Computed values

Q: What does PET-OMAD-S (machine-learned potential) give for β-strontium bromide (No. 225) (remark: without LO-TO splitting)?
A: The highest Γ-point phonon frequency is 111 cm^-1.

Q: What does r2SCAN+rVV10 give for tetragonal sodium nickel telluride NaNiTe (No. 129)?
A: The density is 5.57 g/cm^3, the cohesive energy per atom is 3.31 eV per atom and the DOS at the Fermi level is 0.16 per eV per atom.

Task: estimate the Stillinger-Weber (force field) result for zinc-blende ZnS (F-43m) (+3% biaxial strain in the (001) plane, other dimensions held).
Answer: strain energy 16.63 meV atom⁻¹ and direction-averaged in-plane stress σ_ip (positive for tension) 4.349 GPa

Task: estimate the anisotropic Eliashberg theory in PBEsol result for cubic Lu-Y-Hg compound LuYHg2 (No. 225).
Answer: superconducting transition temperature from anisotropic Eliashberg theory 0.6 K

Q: What does DFT-r2SCAN give for tetragonal Mo-Ru-Rh-Al compound MoRuRhAl (No. 99)?
A: The V/N is 13.9 Å3/atom.

Q: What does r2SCAN+rVV10 give for monoclinic ZnBr3Cl (No. 15)?
A: The V/N is 31.0 Å3/atom.

Q: What does DFT-r2SCAN give for anti-CdI2-type tantalum hemicarbide (uniaxial ε_[0001] = +3%, ε_⊥ = 0)?
A: The D(E) averaged from about 0.2 eV below to about 0.2 eV above E_F is 0.226 states/eV per atom, the strain energy is 19.17 meV atom⁻¹ and the applied uniaxial stress (σ > 0 for tension) is 14.25 GPa.

Experiment gives Ba3AlP3 (Cmce) a volume of 30.23 Å³/atom (200 K, diffraction).
Q: What does r2SCAN+rVV10 give for orthorhombic barium aluminum phosphide Ba3AlP3 (No. 64)?
A: The V/N is 30.2 Å3/atom.

Task: estimate the DFT-r2SCAN result for hexagonal manganese palladium arsenide MnPdAs (No. 189).
Answer: J_s 0.98 T and magnitude of the spin polarisation of the Fermi-level density of states 75 %

Task: estimate the DFT-HSE06 result for pyrochlore lead pyrotantalate (No. 227).
Answer: theoretical smallest direct gap 2.69 eV, theoretical band gap with SOC 2.58 eV, density 9.60 g/cm^3 and ΔE vs. competing phases 79 meV atom⁻¹

Task: estimate the optB86b-vdW result for rhombohedral platinum telluride Pt2Te3 (No. 167) (NSP calculation).
Answer: density 10.23 g/cm^3 and DOS at the Fermi level 0.41 per eV per atom

Task: estimate the r2SCAN+rVV10 result for L12 PdPt3.
Answer: V/N 15.0 Å3/atom

Q: What does PBE0 give for hexagonal BaNdO(BO3) (No. 189) (remark: 4f moments left out)?
A: The magnetic moment per atom is 0.00 μB per atom.

Q: What does a study of an altermagnet's splitting in HSE06 (with r2SCAN's k-mesh correction) give for rhombohedral sodium bismuth technetium oxide NaBiTc2O6 (No. 155) (remark: from a coarse k-mesh)?
A: The HSE06 mean altermagnetic band splitting is 0.038 eV.

Task: estimate the r2SCAN+D3 result for triclinic H6P3O5Cl3 (No. 1).
Answer: density 1.87 g/cm^3

Task: estimate the DFT-r2SCAN result for trigonal indium aluminum nitride InAlN2 (No. 156).
Answer: V/N 12.9 Å3/atom

Task: estimate the DFT (LDA) result for tetragonal magnesium mercury sulfide MgHgS2 (No. 115).
Answer: theoretical E_g 1.05 eV

Task: estimate the DFT-r2SCAN result for rhombohedral yttrium bromide (YBr3) (No. 148).
Answer: electronic contribution to the dielectric constant from r2SCAN 3.31

Measurements on K3SbSe4 (R3c) find a volume of 31.74 Å³/atom (diffraction).
Q: What does DFT-PBE give for K3SbSe4 (R3c)?
A: The V/N is 34.1 Å3/atom.

Q: What does DFT-PBEsol give for defect chalcopyrite HgAl2Se4 (No. 82)?
A: The softest optical mode frequency at q = 0 (negative if unstable) is 50.05 cm^-1, the mean phonon thermal conductivity κ_ph at a temperature of 300 K is 2.343 W/(m·K), the in-plane (⊥ c) lattice thermal conductivity at 300 K is 2.363 W/(m·K), the lattice thermal conductivity parallel to c (300 K) is 2.302 W/(m·K) and the κ_l,avg (300 K, no isotope scattering) is 2.364 W/(m·K).

Task: estimate the r2SCAN, of the electrons alone result for rhombohedral actinium indium selenide AcInSe2 (No. 166).
Answer: refraction index 2.676 and birefringence 0.046

Q: What does DFT-r2SCAN give for triclinic protactinium nitride PaN2 (No. 1)?
A: The magnetic moment per atom is 0.00 μB per atom.

Q: What does DD-r2SCANH with spin-orbit coupling give for rhombohedral Sr2MgPoO6 (No. 146)?
A: The theoretical E_g is 4.42 eV.

Task: estimate the DFT-r2SCAN result for monoclinic manganese chromium molybdenum oxide MnCrMoO6 (No. 12).
Answer: density 5.51 g/cm^3, ΔE vs. competing phases 22 meV atom⁻¹ and cohesive energy per atom 5.44 eV per atom

Q: What does an independent-particle absorption spectrum (r2SCAN+rVV10, shifted to HSE06's gap) give for trigonal K2Sb2B2O7 (No. 164) (gap: HSE06, wavelength: 589, thickness: 500)?
A: The theoretical offset of the absorption edge above E_g is 0.48 eV, the spread of the absorption onset energy E_onset between polarisations is 0.31 eV, the absorption coefficient at 589 nm is 0.00 per μm, the photovoltaic efficiency limit for an absorber thickness of 500 nm is 0.0 %, the n(589 nm) is 2.00 and the 589 nm birefringence is 0.202.

Q: What does DFT-PBEsol give for VZrC2 (P-6m2)?
A: The electron-phonon resistivity at 300 K is 22.5 uOhm cm.

Task: estimate the DFT-r2SCAN result for EuMnB4 (Cmmm) (remark: the magnetic order is undecided).
Answer: magnetic moment per atom 1.16 μB per atom

In the lab, YN (Fm-3m) shows a band gap of 1.5 eV.
Task: estimate the DFT-HSE06 result for rock-salt yttrium nitride.
Answer: theoretical E_g 1.07 eV

As measured, La3CuSiSe7 (P63) has a density of 5.836 g/cm³ (hexagonal, calculated from X-ray cell).
Q: What does r2SCAN+rVV10 give for hexagonal La3CuSiSe7 (No. 173)?
A: The density is 5.81 g/cm^3, the ΔE vs. competing phases is -58 meV atom⁻¹ and the cohesive energy per atom is 5.08 eV per atom.

Q: What does DFT-r2SCAN give for cubic nickel aluminum silicide NiAlSi (No. 216) (NSP calculation)?
A: The density is 4.59 g/cm^3, the cohesive energy per atom is 4.83 eV per atom and the DOS at the Fermi level is 0.331 per eV per atom.

Task: estimate the DFT-r2SCAN result for hexagonal gadolinium nickel phosphide GdNiP (No. 194).
Answer: density 7.92 g/cm^3, cohesive energy per atom 5.31 eV per atom and DOS at the Fermi level 0.37 per eV per atom

Task: estimate the DFT-r2SCAN result for orthorhombic Ba2B6O11 (No. 34).
Answer: ΔH_f -2.74 eV per atom